First-principles data

Rb₂KVF₆ [No. 12]
functional: r²SCAN+U
volume: 17.4 Å³/atom
measured: Rb2KVF6 (Fm-3m): volume = 17.36 Å³/atom (diffraction)

MgNiF₅ [No. 14]
functional: r²SCAN+U shifted to the HSE06 gap
refractive index at long wavelengths: 1.59
electronic permittivity: 2.52
refractive index at 589 nm: 1.62
birefringence at long wavelengths: 0.140
birefringence at 589 nm: 0.161
Abbe number: 24